L21 GaHfNi<sub>2</sub> / r²SCAN / ZPE-induced relative change in equilibrium volume 0.39 % of volume / V(300 K) 13.83 Å^3/atom / crystal density (300 K) 10.98 g/cm3 / static bulk modulus B<sub>0</sub> 176 GPa / inverse compressibility at 0 K 174 GPa / inverse compressibility at 300 K 168 GPa [experiment: volume 13.81 Å³/atom (diffraction)]
N<sub>2</sub>TiZr [P4/mmm, no. 123] / r²SCAN / ZPE-induced relative change in equilibrium volume 0.66 % of volume / V(300 K) 11.04 Å^3/atom / crystal density (300 K) 6.28 g/cm3 / static bulk modulus B<sub>0</sub> 270 GPa / inverse compressibility at 0 K 264 GPa / inverse compressibility at 300 K 260 GPa
CrB4 [Pnnm] / r²SCAN / ZPE-induced relative change in equilibrium volume 1.10 % of volume / V(300 K) 7.39 Å^3/atom / crystal density (300 K) 4.28 g/cm3 / static bulk modulus B<sub>0</sub> 273 GPa / inverse compressibility at 0 K 263 GPa / inverse compressibility at 300 K 261 GPa [experiment: density 4.25 g/cm³ (orthorhombic), bulk modulus 232 GPa; CrB4 (Immm): volume 7.45 Å³/atom (diffraction)]